Computed values

formula, space group, case, functional, remark, result, expt.
CuGeP₂, I4̄2d, -, DFT-PBEsol, -, frequency of the lowest Γ-point optical mode (negative values denote imaginary frequencies) 98.17 1/cm; mean linear thermal expansivity at 300 K 4.593 ppm/°C; mean Gruneisen parameter ⟨γ⟩ (300 K) 0.634; C_P(T = 300 K) 90.12 J/(mol K); entropy at 298.15 K 112.68 J/(mol K), -
defect chalcopyrite zinc gallium telluride (ZnGa2Te4), -, -, DFT-PBEsol, -, mean linear thermal expansivity at 300 K 8.796 ppm/°C; mean Gruneisen parameter ⟨γ⟩ (300 K) 0.680; C_P(T = 300 K) 169.19 J/(mol K); entropy at 298.15 K 294.98 J/(mol K), "ZnGa2Te4 (phase not stated): heat capacity = 174.8 J/(mol K) (300 K, smoothed values)"
Hg3Pb4, I-43d, -, "a learned potential, quasi-harmonic to first order, at constant pressure, on a structure that the potential relaxed and DFT didn't", -, constant-pressure heat capacity at 300 K from a machine-learning potential 182.7 J/(mol K), -
F₇GeLiMn, Pnn2, -, "a learned potential, harmonic, on a structure that the potential relaxed and DFT didn't", -, "upper-to-lower edge frequency ratio of the lowest phonon band gap (machine-learning potential, 1 if no gap) 1; ZPE (MLIP) 59.3 meV per atom; harmonic lattice entropy at 298 K from ML force field phonons 214 J/(mol K)", -
rock-salt lead telluride (PbTe), Fm3̄m, -, PET-OMAD-S (machine-learned potential), -, mean linear thermal expansivity at 300 K 25.19 ppm/°C; mean Gruneisen parameter ⟨γ⟩ (300 K) 2.506; C_P(T = 300 K) 52.20 J/(mol K); entropy at 298.15 K 110.86 J/(mol K), "linear thermal expansion coefficient = 19.8 10⁻⁶/K (300 K), Grüneisen parameter = 2.03 (rocksalt, temperature-independent value, diffraction), heat capacity = 50.2 J/(mol K) (rocksalt, 300 K), standard entropy = 110 J/(mol K) (298 K)"
ordered Zr₀.₅Hf₀.₅N, R3̄m, -, DFT-PBEsol, -, entropy at 298.15 K 40.94 J/(mol K), -
CsCuMoSe₄, I4̄, element: Cs, "PBEsol, harmonic, at constant volume", -, harmonic lattice specific heat at 298 K computed with the PBEsol functional 165.2 J/(mol K), -
ScAlSi, Cmcm, -, "PBEsol, quasi-harmonic to first order, at constant pressure", -, C_p at 300 K (PBEsol) 67.8 J/(mol K), -
rock-salt rubidium hydride (RbH), Fm3̄m, -, DFT-PBE, doubtful, mean linear thermal expansivity at 300 K 42.73 ppm/°C; mean Gruneisen parameter ⟨γ⟩ (300 K) 1.221; C_P(T = 300 K) 41.78 J/(mol K); entropy at 298.15 K 64.68 J/(mol K), -
ScNb2AlC2, P63/mmc, -, "r²SCAN, harmonic, at constant volume", -, r2SCAN harmonic phonon heat capacity at 298 K 116.4 J/(mol K), -
antifluorite lithium sulfide (Li2S), -, under 20 GPa, DFT-PBEsol, -, frequency of the lowest Γ-point optical mode (negative values denote imaginary frequencies) 518.1 1/cm; mean linear thermal expansivity at 300 K 6.815 ppm/°C; mean Gruneisen parameter ⟨γ⟩ (300 K) 0.882; C_P(T = 300 K) 53.28 J/(mol K); entropy at 298.15 K 42.48 J/(mol K), "Li2S (cubic, Fm-3m) at ambient pressure: standard entropy = 63 J/(mol K)"
ordered GaP₀.₅Sb₀.₅, I4̄2d, -, DFT-PBEsol, -, frequency of the lowest Γ-point optical mode (negative values denote imaginary frequencies) 66.64 1/cm; mean linear thermal expansivity at 300 K 5.368 ppm/°C; mean Gruneisen parameter ⟨γ⟩ (300 K) 0.669; C_P(T = 300 K) 45.94 J/(mol K); entropy at 298.15 K 65.46 J/(mol K), -
Ca₃Cd₂Tl, P3̄m1, -, PET-OMAD-S (machine-learned potential), -, mean linear thermal expansivity at 300 K 20.25 ppm/°C; mean Gruneisen parameter ⟨γ⟩ (300 K) 1.436; C_P(T = 300 K) 149.58 J/(mol K); entropy at 298.15 K 273.36 J/(mol K), -
BaGa₂In₂, I4/mmm, -, "PBEsol, harmonic, at constant volume", -, harmonic lattice specific heat at 298 K computed with the PBEsol functional 121.5 J/(mol K), -
cesium tellurium iodide (Cs2TeI6), Fm3̄m, temperature: 300, "PET-OMAD, anharmonic (SCPH), at 300 K (on a structure that the potential relaxed and DFT didn't)", -, "equilibrium volume at 300 K (SCPH, MLIP) 45.26 Å³ per atom; S_vib (300 K, SCPH, MLIP) 542.7 J/(mol K)", -
rock-salt CsCl, Fm-3m, -, PET-OMAD-S (machine-learned potential), -, mean linear thermal expansivity at 300 K 43.70 ppm/°C; mean Gruneisen parameter ⟨γ⟩ (300 K) 1.871; C_P(T = 300 K) 52.86 J/(mol K); entropy at 298.15 K 105.44 J/(mol K), "CsCl (Pm-3m): linear thermal expansion coefficient = 46.3 10⁻⁶/K (295 K), Grüneisen parameter = 1.97 (expansion), heat capacity = 52.47 J/(mol K) (single crystal, 298.15 K), standard entropy = 101.17 J/(mol K) (298 K)"
LiV2O4, Fd-3m, "double counting: fixed, kelvin: 600", "PBEsol+DMFT at 600 K with a fixed double counting, paramagnetic", -, DMFT bandgap E_g in the PM phase 0.0 eV; m*/m_DFT from DMFT 3.4; γ_DMFT per f.u. 131.7 mJ/(mol K²); largest screened local moment along one axis from paramagnetic DMFT 1.2 μ_B; largest equal-time local moment along one axis in DMFT 1.80 μ_B, "LiV2O4 (Fd-3m): Sommerfeld coefficient = 427 mJ/(mol K²) (extrapolated to 0 K, by heat-pulse calorimetry, on a polycrystal)"
lithium fluoride (LiF), Fm3̄m, -, DFT (LDA), -, mean linear thermal expansivity at 300 K 27.51 ppm/°C; mean Gruneisen parameter ⟨γ⟩ (300 K) 1.647; C_P(T = 300 K) 40.88 J/(mol K); entropy at 298.15 K 32.42 J/(mol K), "linear thermal expansion coefficient = 34.4 10⁻⁶/K (cubic), Grüneisen parameter = 1.6 (low-temperature limit), heat capacity = 42 J/(mol K) (300 K), standard entropy = 35.9 J/(mol K) (cubic, 298 K)"
Al3CrO6, R3, -, "PET-OMat, harmonic (on a structure that the potential relaxed and DFT didn't)", -, "upper-to-lower edge frequency ratio of the lowest phonon band gap (machine-learning potential, 1 if no gap) 1; ZPE (MLIP) 84.8 meV per atom; harmonic lattice entropy at 298 K from ML force field phonons 118 J/(mol K); constant-volume heat capacity C_V at 298 K (MLIP, harmonic approximation) 168 J/(mol K)", -
ordered InSb₀.₅P₀.₅, P4̄m2, -, DFT-PBEsol, -, mean linear thermal expansivity at 300 K 5.177 ppm/°C; mean Gruneisen parameter ⟨γ⟩ (300 K) 0.620; C_P(T = 300 K) 47.20 J/(mol K); entropy at 298.15 K 77.32 J/(mol K), -
CaGaSi, P-6m2, -, PBEsol with the coupling to phonons, -, electronic heat capacity coefficient γ_el 5.24 mJ/(mol K²), CaGaSi (phase not stated): Sommerfeld coefficient = 3.9 mJ/(mol K²)
LiLuO₂, I4₁/amd, -, "r²SCAN, harmonic", -, "upper-to-lower edge frequency ratio of the lowest phonon band gap (r2SCAN, 1 if no gap) 1; r2SCAN zero-point vibrational energy 55.6 meV per atom; r2SCAN phonon entropy S_ph(298 K) 91.6 J/(mol K)", -
Au₃Pd₅Th₆, R3, -, "PET-MAD, harmonic, on a structure that the potential relaxed and DFT didn't", -, "upper-to-lower edge frequency ratio of the lowest phonon band gap (machine-learning potential, 1 if no gap) 1; ZPE (MLIP) 14.9 meV per atom; harmonic lattice entropy at 298 K from ML force field phonons 717 J/(mol K)", -
rock-salt TaC, Fm-3m, at 5 GPa, DFT (LDA), -, mean linear thermal expansivity at 300 K 4.760 ppm/°C; mean Gruneisen parameter ⟨γ⟩ (300 K) 1.920; C_P(T = 300 K) 36.70 J/(mol K); entropy at 298.15 K 40.26 J/(mol K), "TaC (Fm-3m) at ambient pressure: heat capacity = 36.72 J/(mol K) (300 K), standard entropy = 10.11 cal/(mol K) (298 K); TaC (fcc, Fm-3m) at ambient pressure: linear thermal expansion coefficient = 6.3 10⁻⁶/K"
B₄TcTi, Immm, -, "PBEsol, harmonic", -, "ω_upper/ω_lower for the first phonon band gap (PBEsol, 1 if none) 1.22; zero-point vibrational energy calculated with PBEsol 92.2 meV per atom; vibrational entropy at 298 K (PBEsol) 79.2 J/(mol K); harmonic lattice specific heat at 298 K computed with the PBEsol functional 94.8 J/(mol K)", -
AsCdCs, P6₃/mmc, element: Cs, "PBEsol, harmonic", -, "ω_upper/ω_lower for the first phonon band gap (PBEsol, 1 if none) 1.37; zero-point vibrational energy calculated with PBEsol 16.8 meV per atom; vibrational entropy at 298 K (PBEsol) 152.1 J/(mol K); average Cs vibrational frequency (PBEsol) 51 1/cm; cesium mean force constant ⟨F⟩ calculated with PBEsol 22 N/m; 1D u_rms (Cs, 0 K, PBEsol) 0.0521 Å", -
F₃LiRa, Pm3̄m, -, "PBEsol, harmonic", -, "ω_upper/ω_lower for the first phonon band gap (PBEsol, 1 if none) 1; zero-point vibrational energy calculated with PBEsol 41.5 meV per atom; vibrational entropy at 298 K (PBEsol) 142.0 J/(mol K)", -
NbSi₄W, P4/mmm, -, DFT-PBEsol, -, entropy at 298.15 K 129.96 J/(mol K), -
hexagonal-diamond germanium (Ge), -, under 6 GPa, PET-OMAD-S (machine-learned potential), -, entropy at 298.15 K 32.07 J/(mol K), "Ge (diamond cubic, Fd-3m) at ambient pressure: standard entropy = 7.432 cal/(mol K) (298.15 K)"
ordered Hg₀.₅Zn₀.₅Te, P4̄m2, -, PET-OMAD-S (machine-learned potential), -, frequency of the lowest Γ-point optical mode (negative values denote imaginary frequencies) 29.98 1/cm; mean linear thermal expansivity at 300 K 8.146 ppm/°C; mean Gruneisen parameter ⟨γ⟩ (300 K) 0.841; C_P(T = 300 K) 48.90 J/(mol K); entropy at 298.15 K 95.68 J/(mol K), -
AlB2-type HfB2, P6/mmm, -, DFT-PBEsol, -, mean linear thermal expansivity at 300 K 4.680 ppm/°C; mean Gruneisen parameter ⟨γ⟩ (300 K) 1.365; C_P(T = 300 K) 48.30 J/(mol K); entropy at 298.15 K 41.31 J/(mol K), "linear thermal expansion coefficient = 5.5 10⁻⁶/K (ceramic, mean up to the given temperature), heat capacity = 49.45 J/(mol K) (AlB2 type), standard entropy = 10.2 cal/(mol K) (298 K)"
Heusler LiAg2Sn, Fm-3m, -, DFT-PBEsol, -, frequency of the lowest Γ-point optical mode (negative values denote imaginary frequencies) 88.53 1/cm; mean linear thermal expansivity at 300 K 23.24 ppm/°C; mean Gruneisen parameter ⟨γ⟩ (300 K) 2.318; C_P(T = 300 K) 99.92 J/(mol K); entropy at 298.15 K 169.08 J/(mol K), -